Simulation summary

## RbPb2PuCl8 (P-1)
r²SCAN+U results
heat of formation: -1.85 eV/atom

## SrIn2As2 (P2/m)
r²SCAN+rVV10 results
shortest In–As bond length: 2.68 Å
shortest Sr–As bond length: 3.09 Å

## Y5Rh4Pt (P4/mmm)
r²SCAN results
Drude plasma energy ħΩ_p: 4.44 eV
RMS Fermi velocity: 5.62 ×10⁵ m/s
ρλ: 15.8 ×10⁻¹⁶ Ω m²
smallest intraband plasma frequency: 3.89 eV
largest principal value of ωp: 5.38 eV
ρλ product along the best axis: 12.4 ×10⁻¹⁶ Ω m²

## K2Cr4O13 (Pc)
HSE06 results
calculated band gap: 3.34 eV

## Sr2ZnO2I2 (I4/mmm), sheet, 2 layers
HISS+SOC results
calculated smallest direct gap: 4.350 eV
reciprocal of the direction-averaged inverse hole effective mass: 0.454 mₑ

## EuSnBr4 (R-3m)
r²SCAN+rVV10 results
magnetic moment per atom: 1.17 μB/atom

## Sr2CoNpO6 (P21/c)
r²SCAN+U results
O 2p electron count per atom (filled states): 4.9
occupied O 2p band centre relative to the VBM: -2.60 eV

## LiAg2TaSe4 (I-4), uniaxial strain ∥ [100]: -4.5%, transverse dimensions constant
r²SCAN results
strain-induced change in total energy: 9.260 meV per atom
tension-positive uniaxial stress: -2.548 GPa

## Cu2C5NH4SBr (Pc)
r²SCAN results
elastic stiffness C11: 46.2 GPa
elastic stiffness C12: 14.6 GPa
elastic stiffness C13: 18.0 GPa
elastic stiffness C22: 91.9 GPa
elastic stiffness C23: 19.0 GPa
elastic stiffness C33: 27.9 GPa

## zinc-blende Si0.5Ge0.5, C_Si-F_i associate, alloy with ordered site occupancy
HSE06 results
remark: the host may rearrange around C_Si–F_i(0); C_Si–F_i(-1) can rearrange into a lower defect
metastable (0/-) defect level above the top of the valence band: 0.51 eV
metastable (0/-) defect level below the bottom of the conduction band: 0.58 eV

## RuRhGa2 (Fm-3m)
r²SCAN results
shortest Rh–Ga bond length: 2.59 Å
shortest Ru–Ga bond length: 2.59 Å

## Mn3Se4 (Fd-3m)
GGA-PBEsol results
elastic modulus C44: 23.91 GPa
largest local spin magnetic moment μ_spin: 3.579 Bohr magnetons
Hill-averaged Poisson ratio: 0.354

## Bi6Ti3TeO18 (P1), Va_O, 1a site (0.39, 0.04, 0.91), most favorable growth conditions for the defect
r²SCAN with HSE06 band edges results
remark: further charges may be stable
charge-state +2 formation energy (EF at the VB maximum): -2.65 eV
charge-state +1 formation energy (EF at the VB maximum): 0.63 eV
charge-state 0 formation energy (EF at the VB maximum): 3.78 eV

## Bi4Nb2O11 (P-1)
r²SCAN results
static dielectric constant: 84.1

## bixbyite In2O3 (Ia-3), Hf on In's site next to interstitial F
HSE06 results
remark: Hf_In–F_i can rearrange into a lower defect
defect magnetic moment μ in the q = +1 state: 1 Bohr magnetons
defect magnetic moment μ in the q = 0 state: 0 Bohr magnetons

## ZnInAsSe (001) surface (P-4m2)
r²SCAN+rVV10 results
surface energy per unit area: 0.57 J m-2

## CsCl-type CsAu
r²SCAN results
high-frequency edge of the phonon DOS: 74 cm⁻¹
highest LO phonon frequency at Γ: 74 cm⁻¹
arithmetic mean of the phonon frequencies: 44 cm⁻¹
first-moment Debye temperature: 85 K
largest phonon DOS gap: 0 cm⁻¹
zero-point energy correction: 8.2 meV per atom
experimental value: Debye temperature 72 K (CsCl type, from Moessbauer data, at 1 bar, Au-197 Moessbauer)

## CsCd(NO2)3 (R3)
r²SCAN results
ordinary index of refraction no (E ⊥ c): 1.696
refractive index for light polarized along the c axis: 1.689

## MgAu2SnS4 (P2)
HSE06 results
calculated direct band gap: 2.43 eV
calculated fundamental gap including spin–orbit effects: 2.14 eV

## Sr2CoZnO2Se2 (P3m1)
HISS results
remark: not the ground state
wavenumber of the lowest-lying optical phonon at the Brillouin zone centre (negative if imaginary): 55.44 cm⁻¹

## CaInGaBi (Pmmm)
r²SCAN+rVV10 results
Drude plasma energy ħΩ_p: 6.57 eV
RMS Fermi velocity: 10.5 ×10⁵ m/s
ρλ: 12.6 ×10⁻¹⁶ Ω m²
smallest intraband plasma frequency: 6.28 eV
largest principal value of ωp: 7.02 eV
ρλ product along the best axis: 11.2 ×10⁻¹⁶ Ω m²

## NbN (P-62m)
r²SCAN results
bulk modulus B0: 300 GPa
experimental value: NbN (hexagonal epsilon-NbN, P63/mmc): bulk modulus 360 GPa (powder, synchrotron XRD in diamond-anvil cell)

## Ca2Pd4Ge3 (Cmce)
r²SCAN results
volume: 18.0 Å³ per atom

## ordered Hf0.875Zr0.125O2 (P-1), H_i
DD-RSH-CAM results
(+/-) defect level above the top of the valence band: 4.74 eV
(+/-) defect level below the bottom of the conduction band: 1.96 eV

## Pd6GaSe2 (I4mm)
r²SCAN results
remark: metallic, and in good metals electrons carry most of the heat
B/G: 3.92
longitudinal elastic wave velocity (vl): 4.08 km/s
transverse acoustic velocity: 1.78 km/s
mean acoustic wave velocity: 2.01 km/s
θD: 233 K
κL,min: 0.64 W/(m·K)

## famatinite Cu3SbS4, electrons in the conduction band
r²SCAN+SOC results
remark: The undoped crystal's own electrons and holes change the coefficient by 10 μV/K or more up to 10²⁰ per cm³ at 300 K, up to 10²¹ at 600 K and up to 10²¹ at 900 K, and the second set's often at heavier doping and lower temperature too. Those values, of which some even have their sign reversed, hang on the overlap, and on giving electrons and holes the same relaxation time. r2SCAN can close a real gap. HSE06 gives these bands a gap of 0.43 eV
highest power factor normalised by the relaxation time at 300 K: 2.6 ×10¹⁰ W/(m K² s)
highest power factor normalised by the relaxation time at 600 K: 7.2 ×10¹⁰ W/(m K² s)
highest power factor normalised by the relaxation time at 900 K: 5.7 ×10¹⁰ W/(m K² s)

## beta-KP2SbSe6, Ba_K, 1 out of 4
PBE0 results
calculated ε(lowest unoccupied) − ε(highest occupied): 1.569 eV
total magnetic moment per cell: 1 Bohr magnetons
largest local spin magnetic moment μ_spin: 0.346 Bohr magnetons

## YCo4Si (Cmmm)
r²SCAN results
volume: 13.9 Å³ per atom

## Fe5Ni6Ga (011) surface (Immm)
r²SCAN results
surface energy per unit area: 2.32 J m-2

## ordered Mg0.25Cd0.25Zn0.5Te (I-42m)
r²SCAN+rVV10 and r²SCAN results
remark: signs depend on the cell's orientation
e14 coefficient: 0.05 C/m²
e36 coefficient: 0.02 C/m²

## RaCeMn2O5 (P4/mmm)
r²SCAN+U results
imaginary part of the interband dielectric function at 3 eV: 1.0
imaginary part of the interband dielectric function at 5 eV: 2.0

## ZrZnAl (P63/mmc)
r²SCAN results
CIE 1976 lightness: 74
redness (a*): 1
b*: 5
CIE 1976 a,b chroma: 6